| Formula | Symmetry | Case | experimental value | Method | Remark | Highest-frequency Γ mode without LO–TO splitting [1/cm] |
|---|---|---|---|---|---|---|
| zinc-blende InAs | F-43m | - | highest zone-centre phonon = 216.3 cm⁻¹ (Raman line scan) | BLYP | without LO-TO splitting | 186 |
| rhombohedral graphite (C) | R-3m | at 1.5 GPa | C (diamond, Fd-3m) at ambient pressure: highest zone-centre phonon = 1332 cm⁻¹ (single crystal, T2g, Raman) | optB88-vdW | doubtful: the k-mesh, or the interpolation on it, may be too coarse; without LO-TO splitting | 1554 |
| Zr$_2$Ti$_2$PbSb | I4mm | - | - | PET-OMAD-S (machine-learned potential) | without LO-TO splitting | 279 |
| Mg$_2$ZnO$_3$ | I4/mmm | under 8 GPa | - | PBEsol | without LO-TO splitting | 582 |